Computed values

At the DFT-r2SCAN level, monoclinic V₃HfO₈ [No. 12] shows a formation energy per atom of -2.9 eV per atom.
According to DFT-r2SCAN, a neutral C vacancy in Ti2VC [P63/mmc] (32-atom cell) (remark: doubtful: the cells may differ in a second way, such as a distortion that only some of them made, so their differences needn't come from the stated change) has a density of states within about 0.4 eV of the Fermi energy of 0.949 states/eV per atom.
According to r2SCAN+rVV10, monoclinic Sr₅P₈ [No. 12] has a calculated volume deformation potential of the minimum direct band gap of 1.42 eV and a hydrostatic bulk modulus of 50.8 GPa.
According to r2SCAN with HSE06 band edges, the V_Bi defect in monoclinic Mo₄BiCs₅O₁₆ [No. 15] (remark: further charges may be stable) has a zero-phonon line (ZPL) for electron capture at q = -2 of 2.89 eV, a structural relaxation energy after a defect of charge -2 captures an electron of 0.82 eV, an avg. phonon energy (e⁻ capture at q = -2) of 68 meV, a configuration-coordinate crossing-point barrier for electron capture by the -2 charge state of 1.32 eV, an emission maximum assuming radiative electron capture by a center of charge -2 of 2.07 eV and a FWHM at 300 K of the luminescence from electron capture by a centre of charge -2 of 0.60 eV.
At the a photodiode's simulation (drift-diffusion, with HSE06's gap and AMSET on r2SCAN's bands) level, monoclinic KNbCl₆ (potassium hexachloroniobate(V)) [No. 15] shows a photodiode f_3dB of 0.05 GHz, a product of 3 dB bandwidth and QE of 0.05 GHz, a saturation photocurrent density of 2.9 A/cm² and a quantum efficiency under 355 nm illumination of 100 %.
At the DFT-r2SCAN level, tetragonal PtMgBaGe₂ [No. 119] shows a density of states at the Fermi level with spin-orbit coupling of 0.36 per eV per atom.
According to DFT-HSE06, Li2GeSe3 [Imm2] has a unit-cell edge length a of 3.908 Å, a unit-cell parameter b of 12.12 Å, a length of lattice vector c of 5.978 Å, a theoretical density of 3.794 g cm⁻³, a mean nearest-neighbor separation of 2.394 Å and a shortest Se–neighbor distance in the first coordination shell of 2.303 Å.
At the r2SCAN+rVV10 level, amorphous In93W7 oxide (remark: a learned potential made the glass) shows a density (d) of 6.983 g cm⁻³, a Young's modulus of elasticity of 105.795 GPa, a mean cation coordination number of 5.651, an average bond distance of 2.142 Å and a ΔE_form of -1.837 eV per atom.
At the DFT-PBEsol level, Mn2CoAl3 [P4/mmm] (+1.5% biaxial strain in the (001) plane) shows a magnetic moment of 0.7 μB per atom.
At the r2SCAN+rVV10 level, glassy Te₀.₅₆Ge₀.₂₄As₀.₂ (remark: a learned potential made the glass; this method failed its lab check; its conductivities tend to be low) shows a diffuson thermal conductivity (Allen-Feldman) at 300 K of 0.128 W m-1 K-1 and a thermal diffusivity D at T = 300 K of 0.105 mm²/s.
At the DFT-r2SCAN level, orthorhombic lead(II) bromide (at 6 GPa) shows a K0 of 58 GPa.
At the DFT-PBEsol level, GeSi5 [P2/c] (+2% biaxial strain in the (001) plane) shows a strain-induced change in total energy of 7.976 meV per atom and an average in-plane stress (tensile positive) of 3.051 GPa.
According to DFT-r2SCAN, monoclinic PuEuBa₂O₆ [No. 14] has an average electron effective mass of 24.00 m₀.
According to AM05, MnGe [P6/mmm] (spins ferromagnetic) has a density of states within about 0.4 eV of the Fermi energy of 0.734 states/eV per atom, a spin polarization near the Fermi level of 13.72 % and a maximum site-projected spin moment of 2.028 Bohr magnetons. In experiments on MnGe (P213), the ordered moment is 1.81 μB (for Mn, in a model of a helix of constant moment, at 1.8 K, by neutron diffraction, on a powder).
According to DFT (LDA), the V_P[0] defect in hexagonal BaLiP [No. 187] (54-atom cell, from the pure elements) (remark: doubtful: it includes the strain energy of another functional's geometry) has a formation energy of 3.3 eV.
At the PBEsol+DMFT at 600 K with a fixed double counting level, hexagonal Co₄LaB [No. 191] (double counting: fixed, kelvin: 600) shows a magnetic-ion PDOS normalized to the total DOS at the poorer DMFT gap edge (0 when the gap is absent or determined by a wide band) of 0.00 %.
According to DFT-r2SCAN, cubic AgPdMgCa [No. 216] has a Drude plasma frequency of 6.61 eV, a r.m.s. Fermi speed of 9.46 ×10⁵ m/s and a λ × ρ0 of 10.8 ×10⁻¹⁶ Ω m².
At the r2SCAN+rVV10 level, tetragonal NaRbSe [No. 129] shows a K0 of 23 GPa.
At the DFT-r2SCAN level, Co substituting for Fe in UFeAs2 [P4/nmm] (25% Co) (remark: doubtful) shows a density of states within about 0.4 eV of the Fermi energy of 0.603 states/eV per atom, a spin polarization near the Fermi level of -51.50 %, a M_tot per cell of 1.044 Bohr magnetons and a maximum site-projected spin moment of 2.390 Bohr magnetons.
According to DFT-PBEsol, cubic GaNiPdHf [No. 216] has a volume of 15 Å³ per atom.
At the DFT-r2SCAN level, ZnZrNb2O8 [C2/c] shows a modulus of rigidity (G) of 58 GPa and a Young's modulus of elasticity of 153 GPa.
At the r2SCAN with HSE06 band edges level, the N_O defect in trigonal MgCa₂O₃ [No. 164] (site 2d at 1/3 2/3 0.85) shows a number of unpaired spins in charge state +2 of 1, a number of unpaired spins in charge state +1 of 2, a number of unpaired spins in charge state 0 of 1 and a number of unpaired spins in charge state -1 of 0.00.
According to r2SCAN+rVV10, tetragonal zircon BVO has an interband spacing to the next-higher band at the electron band edge of 0.83 eV, a minimum VB1–VB2 splitting over states near the VBM of 0.77 eV, a smallest principal effective mass of holes of 0.41 m₀, a hole effective mass in the heaviest direction of 1.75 m₀, an absolute VBM offset between spin channels of 0.00 eV and an energy separation between the highest and second-highest valence bands at the VBM k-point of 0.97 eV.
According to DFT-r2SCAN, orthorhombic Cu₂Si [No. 63] has a Drude plasma frequency of 5.37 eV, a r.m.s. Fermi speed of 8.89 ×10⁵ m/s, a λ × ρ0 of 16.0 ×10⁻¹⁶ Ω m², a plasma frequency along the direction where it is lowest of 4.15 eV, a maximum plasma energy ħω_p of 7.08 eV and a resistivity × MFP along the best axis of 9.74 ×10⁻¹⁶ Ω m².